For uranium (U), the first ionization energy is 6.19 eV. In the gas phase, neptunium (Np) has a first ionization energy of 6.27 eV as a free atom. For plutonium (Pu), the first ionization energy is 6.03 eV. The first ionization energy of the americium (Am) atom is 5.97 eV. For Cm, the first ionization energy is 5.99 eV. For Bk, the first ionization energy is 6.20 eV. Cf has a first ionization energy of 6.28 eV. In the gas phase, Es has a first ionization energy of 6.37 eV as a free atom. The measured first ionization energy of No is 6.63 eV. The first ionization energy of Lr is 4.96 eV.